Simulation summary

When AlB2-type TiB2 (P6/mmm) is calculated with DFT-PBEsol, the V/N is 8.4 A^3/atom. Measurements on it find a volume of 8.55 Å³/atom (diffraction).

When LiScTe2 (P-3m1) is calculated with r2SCAN+rVV10, the computed Eg^dir is 1.51 eV.